Computed values

When MnGeAs2 (I-42d) is calculated with LDA, the lattice constant a is 5.643 angstrom and the c-axis length is 10.778 angstrom.
When a (110) film of Ti4RhAg (about 8 Å thick) is calculated with GGA-PBEsol, the lattice constant a is 4.241 angstrom, the lattice parameter b is 10.56 angstrom, the avg. NN distance r_NN is 2.643 angstrom and the thickness t measured between outermost atomic centres is 6.357 angstrom.
When pilsenite (Bi4Te3) (R-3m) is calculated with GGA-PBEsol, the lattice constant a is 4.439 angstrom, the c-axis length is 41.50 angstrom, the crystallographic density D_x is 8.573 g/cm³ and the avg. NN distance r_NN is 3.093 angstrom. Experimentally, it has a = 4.43, c = 41.87 Å (laitakarite type) and a density of 8.45 g/cm³ (pilsenite).
When Cd3Hg3SSe5 (P3m1) is calculated with GGA-PBEsol, the lattice constant a is 4.295 angstrom, the c-axis length is 21.08 angstrom, the crystallographic density D_x is 6.736 g/cm³ and the avg. NN distance r_NN is 2.619 angstrom.
When Ga2Mn2Si (P-3m1) (-2% isotropic strain within the (0001) plane) is calculated with GGA-PBEsol, the lattice constant a is 3.917 angstrom, the c-axis length is 5.017 angstrom, the crystallographic density D_x is 6.909 g/cm³, the avg. NN distance r_NN is 2.390 angstrom, the distance from silicon to the closest atom in its first coordination shell is 2.333 angstrom and the longest Si–neighbour distance in the first coordination sphere is 2.333 angstrom.
When sillenite bismuth silicon oxide is calculated with r2SCAN+D4, the lattice constant a is 10.095 angstrom. Measurements on it find a = 10.104 Å (sillenite, single crystal).
When iodine substituting for sulfur (I_S) in a sheet of zirconium disulphide (ZrS2) (site fraction 1/24) is calculated with r²SCAN, the lattice constant a is 3.698 angstrom, the thickness t measured between outermost atomic centres is 3.467 angstrom, the average distance from the dopant site to its 3 nearest neighbors is 3.063 angstrom and the change in the in-plane area per atom is 0.263 %.
When Fe2Ge3 (P-4c2) is calculated with revPBE, the lattice constant a is 5.578 angstrom and the c-axis length is 9.050 angstrom. When it is measured, a = 5.599, c = 8.953 Å (single crystal, 298 K, single-crystal X-ray diffraction).
When ordered GaP0.125As0.5Sb0.375 (R3m) is calculated with r²SCAN, the lattice constant a is 4.115 angstrom, the c-axis length is 80.75 angstrom, the crystallographic density D_x is 5.274 g/cm³ and the avg. NN distance r_NN is 2.480 angstrom.
When MoAs (P-6m2) is calculated with r²SCAN, the lattice constant a is 3.350 angstrom, the c-axis length is 3.323 angstrom, the crystallographic density D_x is 8.787 g/cm³, the avg. NN distance r_NN is 2.550 angstrom, the distance from arsenic to the closest atom in its first coordination shell is 2.550 angstrom and the longest As–neighbour distance in the first coordination sphere is 2.550 angstrom.
When Al2LiSc3 (P4/mmm) is calculated with r²SCAN, the lattice constant a is 3.335 angstrom, the c-axis length is 10.77 angstrom, the crystallographic density D_x is 2.714 g/cm³ and the avg. NN distance r_NN is 2.930 angstrom.
When Rh7Ta (Fm-3m) is calculated with r²SCAN, the lattice constant a is 7.669 angstrom.